DFT results

crystal  symmetry  functional  remark  result  experiment
Ba2Ni3Si5  Ibam  r²SCAN  -  energy above hull 120 meV/atom; cohesive energy 4.57 eV/atom; states at Fermi level 0.40 per eV per atom; unenhanced Sommerfeld coefficient 9.4 mJ/(mol K²); density 4.93 g/cm³  -
amorphous Ga12Se53S35  -  r2SCAN+rVV10  a learned potential made the glass  vibrational entropy at 300 K 4.63 k_B per atom; zero-point energy 32.0 meV/atom  -
Ca6MnP5  P63/mcm  r2SCAN+rVV10  -  energy above hull 117 meV/atom; cohesive energy 4.04 eV/atom; states at Fermi level 0.27 per eV per atom; unenhanced Sommerfeld coefficient 7.8 mJ/(mol K²); density 2.31 g/cm³  -
Y6Al2O  Fm-3m  GGA-PBEsol  -  lowest optical phonon at the zone centre (negative if imaginary) 50.35 cm⁻¹; mean linear thermal expansion coefficient at 300 K 10.76 10⁻⁶/K; mean Grüneisen parameter at 300 K 1.283; heat capacity at constant pressure at 300 K 218.97 J/(mol K); entropy at 298.15 K 316.62 J/(mol K)  -
Ru$_4$Al$_3$In$_9$  P1  PBEsol+DMFT  -  electronic heat capacity coefficient γ 1.42 mJ/(mol K²)  -
GaAlN$_2$  P3m1  GGA-PBEsol  -  lowest optical phonon at the zone centre (negative if imaginary) 181.2 cm⁻¹; mean linear thermal expansion coefficient at 300 K 3.369 10⁻⁶/K; thermal expansion coefficient across the c axis at 300 K 3.483 10⁻⁶/K; thermal expansion coefficient along the c axis at 300 K 3.143 10⁻⁶/K; mean Grüneisen parameter at 300 K 0.786; heat capacity at constant pressure at 300 K 66.40 J/(mol K)  -
Ta5Rh  P4/mmm  r²SCAN  -  energy above hull 41 meV/atom; cohesive energy 7.74 eV/atom; states at Fermi level 0.76 per eV per atom; unenhanced Sommerfeld coefficient 10.74 mJ/(mol K²); density 16.16 g/cm³; formation energy with spin-orbit coupling -0.211 eV/atom  -
Ca$_2$Ag$_2$Zn$_3$  C2/m  r²SCAN  -  energy above hull 31 meV/atom; cohesive energy 2.30 eV/atom; states at Fermi level 0.45 per eV per atom; unenhanced Sommerfeld coefficient 7.49 mJ/(mol K²); density 5.67 g/cm³  -
Ca$_2$OsO$_6$  P4$_2$/mnm  r²SCAN  -  vibrational entropy (50 K) 14.4 J/(mol K); vibrational entropy (100 K) 49.5 J/(mol K); vibrational entropy (200 K) 121.5 J/(mol K); vibrational entropy (298 K) 182.7 J/(mol K); vibrational entropy (600 K) 316.8 J/(mol K); vibrational entropy (1000 K) 425.7 J/(mol K)  -
Ta$_3$Mn$_3$N  I4$_1$md  r²SCAN  -  energy above hull 0.0 meV/atom; cohesive energy 5.98 eV/atom; states at Fermi level 0.41 per eV per atom; unenhanced Sommerfeld coefficient 6.79 mJ/(mol K²); density 12.5 g/cm³; formation energy with spin-orbit coupling -0.508 eV/atom  -
La$_3$Se$_4$  I$\bar{4}$3d  first-order quasi-harmonic phonons in HSE06 (with r2SCAN's k-mesh correction)  -  mean linear thermal expansion at 300 K by HSE06 20.4 10⁻⁶/K; mean Grüneisen parameter at 300 K by HSE06 2.69; thermal pressure coefficient at 300 K by HSE06 4.14 MPa/K; Reuss bulk modulus at 300 K by HSE06 63.5 GPa; heat capacity at constant pressure at 300 K by HSE06 182.0 J/(mol K); volume at 300 K with vibrations by HSE06 27.02 Å³ per atom  volume 26.45 Å³/atom (diffraction)
CuC$_{10}$N$_4$H$_4$S$_4$Cl$_2$  P$\bar{1}$  r2SCAN+rVV10  -  isochoric heat capacity (50 K) 78 J/(mol K); isochoric heat capacity (100 K) 150 J/(mol K); isochoric heat capacity (200 K) 248 J/(mol K); isochoric heat capacity (298 K) 320 J/(mol K); isochoric heat capacity (600 K) 462 J/(mol K); isochoric heat capacity (1000 K) 540 J/(mol K)  -
Co3Al2Ga  P-3m1  r²SCAN  -  mean linear thermal expansion coefficient at 300 K 9.202 10⁻⁶/K; mean Grüneisen parameter at 300 K 1.711; heat capacity at constant pressure at 300 K 134.46 J/(mol K); entropy at 298.15 K 138.24 J/(mol K)  -
VWCN  R$\bar{3}$m  PBEsol+DMFT  -  electronic heat capacity coefficient γ 6.016 mJ/(mol K²)  -
Hf$_2$MnAl$_3$  R$\bar{3}$m  r²SCAN  -  energy above hull 8 meV/atom; cohesive energy 4.94 eV/atom; states at Fermi level 0.67 per eV per atom; unenhanced Sommerfeld coefficient 9.48 mJ/(mol K²); density 8.06 g/cm³; formation energy with spin-orbit coupling -0.483 eV/atom  -
Cs$_3$ZnH$_5$  I4/mcm  r²SCAN  -  vibrational entropy (50 K) 68.4 J/(mol K); vibrational entropy (100 K) 129.6 J/(mol K); vibrational entropy (200 K) 207.9 J/(mol K); vibrational entropy (298 K) 263.7 J/(mol K); vibrational entropy (600 K) 384.3 J/(mol K); vibrational entropy (1000 K) 487.8 J/(mol K)  -